First-principles data

crystal & symmetry & case & theory & volume [Å³ per atom] & measured \\
\hline
Li$_2$SiWO$_6$ & R3 & - & MS2 & 10 & - \\
Al31BSb16P16 & C2 & - & HSEsol & 24 & - \\
TaW7 & P4/mmm & +1% biaxial strain in the (100) plane & GFN1-xTB (tight binding) & 17 & - \\
BiY$_2$KO$_6$ & R3 & at a pressure of 8 GPa & GGA-PBEsol & 14 & - \\
Al$_2$Ti$_5$C$_3$ MAX phase & - & - & r²SCAN & 13 & - \\
NaAc4Co3O12 & Im-3 & - & r2SCAN+U & 12 & - \\
ordered Mg$_{0.5}$Cd$_{0.5}$Te$_{0.5}$Se$_{0.5}$ & Cc & - & r2SCAN+rVV10 & 30 & - \\
ReCaO$_3$ & Imm2 & - & r²SCAN & 16 & - \\
TiGeNbTe4 & P21/c & - & r2SCAN+rVV10 & 26 & - \\
Fe$_3$CrB$_2$ & Fmm2 & - & r²SCAN & 9 & - \\
GaMn$_6$LaGe$_5$ & Amm2 & - & r²SCAN & 17 & - \\
ordered Cd$_{0.4}$Zn$_{0.6}$S$_{0.6}$Se$_{0.4}$ & R$\bar{3}$m & - & r²SCAN & 19 & - \\
CuGeF6 & P-1 & - & r²SCAN & 12 & - \\
TaSi$_3$CGe$_3$ & P3m1 & - & PET-OMAD-S (machine-learned potential) & 19 & - \\
CrTiO4 & I41md & - & r2SCAN+U & 10 & - \\
Rh$_8$Bi$_8$O$_{27}$ & R3m & - & r²SCAN & 12 & - \\
Al$_3$Y$_5$La & P$\bar{6}$2m & - & r²SCAN & 27 & - \\
Bi$_2$O$_3$ (bismuth(III) oxide) & Fd$\bar{3}$m & - & r²SCAN & 18 & Bi2O3 (P-421c): volume = 16.91 Å³/atom (diffraction) \\
Cs2Cm2O5 & Imma & - & r²SCAN & 20 & - \\
NiCo$_2$Zr$_2$ & Immm & - & r²SCAN & 15 & - \\
Au$_3$Zr$_5$ & P4/mmm & - & GGA-PBEsol & 20 & - \\
TaRu3Si2 & P4/mmm & - & r²SCAN & 13 & - \\
Ca2Cu4Zn3Ga & P-4m2 & - & r²SCAN & 17 & - \\
RbBrF$_2$ & R$\bar{3}$m & - & GGA-PBEsol & 27 & - \\